* CsHSe (space group P2₁/m, monoclinic): SG4 CBM effective mass 0.35 m₀
* Ba₂Ta₂O₇ on a GaN substrate: dielectric-dependent PBE0 (remark: a learned potential made the glass) calculated insulator band gap 6.22 eV
* Ag₂InGaTe₄ (space group I4̄, tetragonal), F substituting for Te (F_Te), in the growth regime where the defect forms most readily: r²SCAN+rVV10 with HSE06 band edges defect formation energy at the valence band maximum (q = +1) 1.26 eV, defect formation energy at the valence band maximum (q = 0) 2.01 eV, defect formation energy at the valence band maximum (q = -1) 2.38 eV
* Pb₃O₂(SO₃) (space group Cmc2₁, orthorhombic): r²SCAN + SOC spin-splitting energy ΔE (VB) 6 meV, conduction-band spin splitting 9 meV, k-linear conduction-band spin-splitting coefficient 0.19 eV Å
* Ta5W (space group Cmmm): DFT-r2SCAN imaginary dielectric function ε_2 (interband only) at 3 eV 17, imaginary dielectric function ε_2 (interband only) at 5 eV 15
* Sc₂TiO₅ (space group Cm, monoclinic): DFT-HSE06 calculated E_g (direct) 5.12 eV
* NaCl-type HoAs(100) on top of zircon-type NbBO₄(110): r²SCAN+rVV10 (remark: this method failed a lab check: work of separation) ideal work of separation (W_sep) 0.849 J m⁻²
* LuNi₄As₂ (space group P4₂/mnm, tetragonal), (301) surface, spin-restricted: DFT-r2SCAN WF 4.2 eV
* Ti2CN (space group R-3m): DFT-r2SCAN volume 10 A^3/atom
* K₃PaPu₃Se₈ (space group R3̄m, rhombohedral): r²SCAN+rVV10 shifted to the HSE06 gap zero-frequency electronic refractive index 2.29, high-frequency relative permittivity 5.23, n(589 nm) 2.56, long-wavelength Δn 0.327, refractive-index anisotropy at 589 nm 0.604, photon energy at which the direct absorption coefficient reaches 1 μm⁻¹ 1.87 eV
* Sc₄In (space group I4/mmm, tetragonal): DFT-r2SCAN absorption cross section per particle volume (C_abs/V) for a small sphere immersed in water, 400 to 700 nm 19 μm²/μm³, absorption cross section per particle volume (C_abs/V) for a small sphere immersed in water, 700 to 1350 nm 7.1 μm²/μm³
* La₂HfIn₉ (space group P4/mmm, tetragonal), neutral vacancy on the Hf sublattice (V_Hf), hafnium chemical potential at its upper limit: DFT-r2SCAN formation energy 0.5 eV
* SiSeS (space group P2₁/c, monoclinic), N substituting for S (N_S): r²SCAN+rVV10 with HSE06 band edges 0–0 transition energy for electron capture starting from charge state 0 2.66 eV, Franck–Condon relaxation energy on electron trapping by the 0 charge state 0.32 eV, mean phonon energy of the q → q − 1 electron-capture transition with q = 0 68 meV, lower limit on the Huang–Rhys factor for electron capture by a center of charge 0 4.7, classical electron capture barrier for charge state 0 4.26 eV, free-to-bound emission peak (radiative electron capture, initial q = 0) 2.34 eV
* β-PrZnPO: DFT-HSE06 ρ 5.78 g/cm3, formation energy with respect to competing phases -89 meV atom⁻¹
* In₅AlN₄Sb₂ (space group P3m1, trigonal): DFT-r2SCAN formation enthalpy -0.2 eV atom⁻¹
* Y₂RhAgC (space group P4/mmm, tetragonal): DFT-r2SCAN free-carrier plasma frequency 3.92 eV, v_F,rms 6.26 ×10⁵ m/s, resistivity–mean free path product (ρλ) 20.6 ×10⁻¹⁶ Ω m², lowest free-carrier plasma energy 3.78 eV, max. plasma freq. 4.19 eV, ρλ along the most favorable axis 17.6 ×10⁻¹⁶ Ω m²
* monoclinic wolframite-type CuWO4 (space group P2/c): DFT-HSE06 high-frequency relative permittivity 5.00, refr. index 2.24, optical birefringence 0.062, sub-gap reflectivity R 0.146, electronic polarizability 8.89 Å³ per formula unit [experiment: CuWO4 (P-1): electronic permittivity = 4.5 (along c, fit to index dispersion from interference fringes)]
* YScCu2 (space group P4/mmm): DFT-r2SCAN ρλ along the worst axis 11.6 ×10⁻¹⁶ Ω m²
* rhombohedral CdCN₂(011̄2) on top of tetragonal SnO(001): r²SCAN+rVV10 with HSE06 band edges VBO (CdCN₂ − SnO) -1.03 eV, CBO (CdCN₂ − SnO) 2.33 eV
* Co₂RhTe₆ (space group C2/m, monoclinic): DFT-r2SCAN number of 3d electrons per cobalt atom in filled states 8.0, cobalt 3d band centre (filled states only, Fermi level at zero) -1.97 eV, number of 4d electrons per rhodium atom in filled states 8.3, rhodium 4d band centre (filled states only, Fermi level at zero) -3.26 eV, number of 5s electrons per tellurium atom in filled states 1.8, tellurium 5s band centre (filled states only, Fermi level at zero) -12.01 eV
* AgCdRhCl₆ (space group P3̄1c, trigonal): DFT-r2SCAN average Bader charge of Ag 0.69 e, average Bader charge of Cd 1.22 e, average Bader charge of Rh 1.02 e, average Bader charge of Cl -0.49 e
* P6/mmm HfB2(10-11) on Fm-3m PbSe(110): r²SCAN+rVV10 minimum distance across the interface d_min 2.04 Å
* KGeNbO₅ (space group C2/c, monoclinic): DFT-r2SCAN m_e* (2° from [001]) 0.61 m₀, conduction-band effective mass along b 1.9 m₀, electron mass in a direction 2° away from the perpendicular to the b–c plane 3.3 m₀
* C₃H₅AuFAs (space group P2₁/m, monoclinic): SevenNet-l3i5+D3(BJ) (machine-learned potential) softest optical mode frequency at q = 0 (negative if unstable) -116.1 cm^-1
* thorium nitride bromide (space group P4/nmm, tetragonal), valence-band holes: HSE06 + SOC Seebeck coefficient (1e+18 cm⁻³ doping, 300 K) 696 uV/K, Seebeck coefficient (1e+19 cm⁻³ doping, 300 K) 497 uV/K, Seebeck coefficient (1e+20 cm⁻³ doping, 300 K) 300 uV/K, Seebeck coefficient (1e+21 cm⁻³ doping, 300 K) 117 uV/K
* BaGeSiS₄ (space group P2₁/m, monoclinic), Fe substituting for Ge (Fe_Ge): r²SCAN+rVV10 with HSE06 band edges 0–0 transition energy for electron capture starting from charge state +1 2.46 eV, Franck–Condon relaxation energy on electron trapping by the +1 charge state 0.47 eV, mean phonon energy of the q → q − 1 electron-capture transition with q = +1 34 meV, classical electron capture barrier for charge state +1 2.09 eV, free-to-bound emission peak (radiative electron capture, initial q = +1) 1.99 eV, PL FWHM (300 K, electron capture, initial charge +1) 0.39 eV
* Sr₈Al₃ (space group P1̄, triclinic): DFT-r2SCAN magnetic moment 0.0 μB/atom
* rubidium disulfide (space group Immm, orthorhombic): r²SCAN+rVV10 and r²SCAN wavenumber ν̃ of the most intense IR line 139 cm^-1, maximum IR mode intensity 107 km/mol, total IR intensity 296 km/mol, highest longitudinal-optic (LO) polar mode frequency 184 cm^-1
* Sc₆Fe₂Bi (space group Immm, orthorhombic): DFT-r2SCAN formation enthalpy -0.2 eV atom⁻¹
* Sr₃IrO₆ (space group P2₁/c, monoclinic): DFT-r2SCAN valence-band separation E_v1 − E_v2 within the VBM spin channel 0.05 eV
* CClN (space group I4mm, tetragonal): DD-PBE0 calculated band gap 9.8 eV
* CuAu-ordered GaAlAs₂, free carriers (electrons): r²SCAN + SOC Seebeck coefficient (1e+18 cm⁻³ doping, 600 K) -452 uV/K, Seebeck coefficient (1e+19 cm⁻³ doping, 600 K) -263 uV/K, Seebeck coefficient (1e+20 cm⁻³ doping, 600 K) -126 uV/K, Seebeck coefficient (1e+21 cm⁻³ doping, 600 K) -72 uV/K